* TiHf$_{2}$C$_{3}$ (P$\bar{3}$m1): DFT (r2SCAN) phonon-limited in-plane resistivity ρ$_{ab}$ at 300 K 14.62 μΩ-cm, phonon-induced electrical resistivity in the c direction at 300 K 13.49 μΩ-cm, λ 0.211, electronic mean free path at T = 300 K 20.82 nm
* delta-Al$_{3}$Pd$_{2}$ (P$\bar{3}$m1): DFT-PBEsol phonon-limited in-plane resistivity ρ$_{ab}$ at 300 K 5.855 μΩ-cm, phonon-induced electrical resistivity in the c direction at 300 K 7.851 μΩ-cm, λ 0.195, electronic mean free path at T = 300 K 24.23 nm
* SnCu$_{3}$ (P6$_{3}$/mmc), in the unit cell of Ni$_{3}$Sn: DFT-PBEsol phonon-limited in-plane resistivity ρ$_{ab}$ at 300 K 4.502 μΩ-cm, phonon-induced electrical resistivity in the c direction at 300 K 3.860 μΩ-cm, λ 0.203, electronic mean free path at T = 300 K 21.58 nm; vs measured: unstrained SnCu3 (Cmcm): resistivity 8.93 μΩ cm (polycrystal, 295 K, van der Pauw); unstrained SnCu3 (ε, orthorhombic, Cmcm): resistivity 8.8 μΩ cm
* Zn$_{2}$Li$_{3}$ (R$\bar{3}$m): DFT-PBEsol phonon-limited in-plane resistivity ρ$_{ab}$ at 300 K 11.19 μΩ-cm, phonon-induced electrical resistivity in the c direction at 300 K 26.45 μΩ-cm, λ 0.505, electronic mean free path at T = 300 K 7.839 nm